With r2SCAN meta-GGA, we obtain for orthorhombic YMo₂SiC (space group Cmcm, no. 63) an Y 4d PDOS at E_F (states/eV/Y atom) of 0.30, a Mo 4d PDOS at E_F (states/eV/Mo atom) of 0.73, a Si 3p PDOS at E_F (states/eV/Si atom) of 0.14 and a C 2p PDOS at E_F (states/eV/C atom) of 0.17. With r²SCAN0, we obtain for rocksalt HfC a ΔE_f of -1.1 eV atom⁻¹. In the lab, HfC (Fm-3m) shows a formation enthalpy of -226 kJ/mol, or -1.17 eV/atom (298 K). Calculations on tetragonal Pd₁₄GaSn (space group P4/mmm, no. 123) with r2SCAN meta-GGA yield a bulk modulus of 178 GPa. With r²SCAN+rVV10, we obtain for a Pt(110) contact to single-layer PtSe₂ an unrelaxed interfacial cleavage energy of 1.77 J/m2, a monolayer–substrate separation of 2.17 Å, a work function Φ of the contact of 5.39 eV and a sheet-induced vacuum level shift of -0.294 eV. Calculations on orthorhombic PbCd₂O₄ (space group Pbam, no. 55) with r2SCAN meta-GGA yield a mean atoms-in-molecules (AIM) basin volume for Pb of 13.7 Å3, a mean atoms-in-molecules (AIM) basin volume for Cd of 14.5 Å3 and a mean atoms-in-molecules (AIM) basin volume for O of 12.8 Å3. With DFT (PBEsol), we obtain for orthorhombic Cs₄Au₂BiP (space group Amm2, no. 38) a bulk modulus of 16 GPa. With r2SCAN meta-GGA, we obtain for orthorhombic KNa₂ZnF₅ (space group Immm, no. 71) an atomic volume of 14 Å³/atom. Calculations on trigonal CeCuPH (space group P3̄m1, no. 164) with HSE06 hybrid DFT yield a calculated band gap of 0.0 eV. With r2SCAN meta-GGA, we obtain for monoclinic Sr₂YAg₅S₆ (space group C2/m, no. 12) a hole effective mass along the b axis of 0.79 m_0, a hole effective mass m_h* at 11° to the [101̄] axis of 1.0 m_0 and a [101] hole mass of 2.7 m_0. With r2SCAN meta-GGA, we obtain for NpPtGa5 (space group P4/mmm) an unsigned on-site spin magnetic moment (Np, w/ SOC) of 3.23 μ_B. Calculations on hexagonal HfVInC (space group P6̄m2, no. 187) with r2SCAN meta-GGA yield a total DOS at the Fermi energy calculated with SOC of 0.33 per eV per atom. Calculations on tetragonal SrZn₂GaGe (space group I4mm, no. 107) with HISS yield a lowest zone-center optical phonon frequency (negative if imaginary) of 77.17 cm^-1. With PET-OMat-S (machine-learned potential), we obtain for monoclinic Li₂NiBr₅ (space group Cm, no. 8) (ε_biax = +0.8% in the (010) plane) an atomic volume of 27 Å³/atom. With r2SCAN meta-GGA, we obtain for Rh2O3 (space group R-3c) a highest longitudinal-optic (LO) polar mode frequency of 642 cm^-1. Calculations on orpiment (As₂S₃) (space group P2₁/c, no. 14) with r²SCAN and r²SCAN+rVV10 yield an electronic dielectric constant of 6.90, an ionic permittivity of 2.53, a refractive index of 2.63, a birefringence magnitude of 0.619, a sub-bandgap reflectance of 0.201 and an α_e of 18.7 Å³ per formula unit. In the lab, it shows an electronic permittivity of 7.5, a refractive index of 2.81 (at 671 nm, middle principal value, principal index alpha in lithium light) and a size of the birefringence of 0.6 (orpiment, at 589 nm). Calculations on cubic Ta₅Nb₃ (space group Im3̄m, no. 229) with r²SCAN+D3(BJ)+SOC (remark: doubtful) yield an average DOS within approximately ±0.2 eV of the Fermi level of 1.392 states/eV per atom. Calculations on monoclinic Ba₂MoO₃F₄ (space group Cc, no. 9) with r2SCAN meta-GGA (remark: signs depend on the cell's orientation) yield a linear electro-optic coefficient r33 of 13.4 pm/V, a linear electro-optic coefficient r31 of -10.3 pm/V, a linear electro-optic coefficient r51 of 7.34 pm/V, a linear electro-optic coefficient r53 of -6.93 pm/V, a linear electro-optic coefficient r23 of 4.87 pm/V and a linear electro-optic coefficient r21 of -4.55 pm/V. With PET-OMAD-S (machine-learned potential), we obtain for tetragonal K₂MgCdSb₂ (space group P4̄m2, no. 115) a shear modulus (VRH average) of 14.01 GPa, a Young's modulus (Voigt–Reuss–Hill average) of 34.99 GPa, a C11 of 52.32 GPa, a C12 of 9.60 GPa, a C13 of 13.12 GPa and a C33 of 35.16 GPa. With r2SCAN meta-GGA, we obtain for Sr2La2MgRu3O12 (space group P1) a number of 2p electrons per oxygen atom in filled states of 5.0 and an oxygen 2p band centre (filled states only, Fermi level at zero) of -4.26 eV. With r2SCAN meta-GGA, we obtain for LiNbO3-type LiOsO₃ (space group R3c, no. 161) a mean Os spin magnetic moment including the spin polarization it induces of 2.06 μ_B. With r2SCAN meta-GGA, we obtain for orthorhombic Cs₂LiCu₅Se₆ (space group Pmn2₁, no. 31) a ΔE_f of -0.7 eV atom⁻¹. Calculations on rhombohedral Ba₃SrBiO₆ (space group R3̄, no. 148) with r2SCAN meta-GGA yield a calculated smallest direct band-gap energy E_g,dir of 1.12 eV and a calculated band gap including spin-orbit coupling of 0.77 eV. Calculations on monoclinic Bi₅Ga₂O₁₂ (space group C2/m, no. 12) with r2SCAN meta-GGA yield a distance between the nearest gallium and oxygen atoms of 1.96 Å and a distance between the nearest bismuth and oxygen atoms of 2.12 Å. Calculations on hexagonal LaRhGe (space group P6̄m2, no. 187) with optPBE-vdW yield an average DOS within approximately ±0.2 eV of the Fermi level of 0.904 states/eV per atom and an avg. Fermi velocity v_F of 3.498 10⁵ m/s.